[r²SCAN] monoclinic Ga₂AlP₂Sb (space group Cm): lowest optical phonon at the zone centre (negative if imaginary) = 80.40 cm⁻¹, mean linear thermal expansion coefficient at 300 K = 4.773 10⁻⁶/K, mean Grüneisen parameter at 300 K = 0.669, heat capacity at constant pressure at 300 K = 133.02 J/(mol K), entropy at 298.15 K = 168.96 J/(mol K)
[PET-MAD, harmonic, on a structure that the potential relaxed and DFT didn't] trigonal Bi₄As₂S₃ (space group P3̄m1): ratio of the lowest phonon gap's upper edge to its lower (1 if there is no gap) by a learned potential = 1, zero-point energy by a learned potential = 23.0 meV per atom, vibrational entropy at 298 K by a learned potential = 387.0 J/(mol K)
[r²SCAN] Ba2PdPt2 (space group Immm): energy above hull = 38 meV/atom, cohesive energy = 4.69 eV/atom, states at Fermi level = 0.28 per eV per atom, unenhanced Sommerfeld coefficient = 3.25 mJ/(mol K²), density = 10.16 g/cm³, formation energy with spin-orbit coupling = -0.753 eV/atom
[r²SCAN] tetragonal ZrNi₄Zn₈ (space group I4/mmm): energy above hull = 10 meV/atom, cohesive energy = 3.04 eV/atom, states at Fermi level = 0.53 per eV per atom, unenhanced Sommerfeld coefficient = 16.2 mJ/(mol K²), density = 8.16 g/cm³
[a learned potential, quasi-harmonic to first order, at constant pressure, without any electrons' part, on a structure that the potential relaxed and DFT didn't] rhombohedral Cu₄Hg₂Zn (space group R3̄): heat capacity at constant pressure at 300 K by a learned potential = 177.8 J/(mol K)
[r²SCAN] tetragonal Y₃ScAu₄ (space group P4/mmm): energy above hull = 40 meV/atom, cohesive energy = 4.65 eV/atom, states at Fermi level = 0.56 per eV per atom, unenhanced Sommerfeld coefficient = 10.48 mJ/(mol K²), density = 10.33 g/cm³, formation energy with spin-orbit coupling = -0.921 eV/atom
[r²SCAN] monoclinic Hf₆C₃O₂N (space group C2/m): energy above hull = 70 meV/atom, cohesive energy = 7.75 eV/atom, states at Fermi level = 0.23 per eV per atom, unenhanced Sommerfeld coefficient = 6.5 mJ/(mol K²), density = 13.13 g/cm³, formation energy with spin-orbit coupling = -1.787 eV/atom
[GGA-PBEsol] rammelsbergite (NiAs₂): lowest optical phonon at the zone centre (negative if imaginary) = 117.1 cm⁻¹, mean linear thermal expansion coefficient at 300 K = 8.873 10⁻⁶/K, mean Grüneisen parameter at 300 K = 1.427, heat capacity at constant pressure at 300 K = 70.74 J/(mol K), entropy at 298.15 K = 89.16 J/(mol K)
[r²SCAN] monoclinic Ba₈PdPtAu₂ (space group P2/m): energy above hull = 0.0 meV/atom, cohesive energy = 3.33 eV/atom, states at Fermi level = 0.56 per eV per atom, unenhanced Sommerfeld coefficient = 15.7 mJ/(mol K²), density = 5.31 g/cm³, formation energy with spin-orbit coupling = -0.567 eV/atom
[r²SCAN] Fe5Ir (space group Cmmm): energy above hull = 7 meV/atom, cohesive energy = 5.19 eV/atom, states at Fermi level = 0.55 per eV per atom, unenhanced Sommerfeld coefficient = 7.74 mJ/(mol K²), density = 10.53 g/cm³, formation energy with spin-orbit coupling = -0.113 eV/atom
[PBEsol+DMFT] B20-type MnGe, +2% biaxial strain in the (111) plane: electronic heat capacity coefficient γ = 24.06 mJ/(mol K²) [observed: unstrained MnGe (P213): Sommerfeld coefficient 16 mJ/(mol K²)]
[r2SCAN+rVV10] InSnSbSe (space group R3m): energy above hull = 110 meV/atom, cohesive energy = 3.13 eV/atom, states at Fermi level = 0.06 per eV per atom, unenhanced Sommerfeld coefficient = 0.52 mJ/(mol K²), density = 5.71 g/cm³, formation energy with spin-orbit coupling = -0.229 eV/atom
[r²SCAN] YNiSb (space group F-43m): vibrational entropy (50 K) = 8.7 J/(mol K), vibrational entropy (100 K) = 34.2 J/(mol K), vibrational entropy (200 K) = 76.2 J/(mol K), vibrational entropy (298 K) = 103.8 J/(mol K), vibrational entropy (600 K) = 154.8 J/(mol K), vibrational entropy (1000 K) = 192.9 J/(mol K)
[PBEsol+DMFT] orthorhombic Ni₆In₂Sn₃Sb (space group Pmm2): electronic heat capacity coefficient γ = 17.80 mJ/(mol K²)
[PBEsol+DMFT] Mg2NiGaO6 (space group R3), +0.5% biaxial strain in the (0001) plane: electronic heat capacity coefficient γ = 8.17 mJ/(mol K²)
[r2SCAN+rVV10] orthorhombic MgSb₃ (space group Cmcm): energy above hull = 125 meV/atom, cohesive energy = 2.63 eV/atom, states at Fermi level = 0.56 per eV per atom, unenhanced Sommerfeld coefficient = 5.24 mJ/(mol K²), density = 5.76 g/cm³, formation energy with spin-orbit coupling = -0.085 eV/atom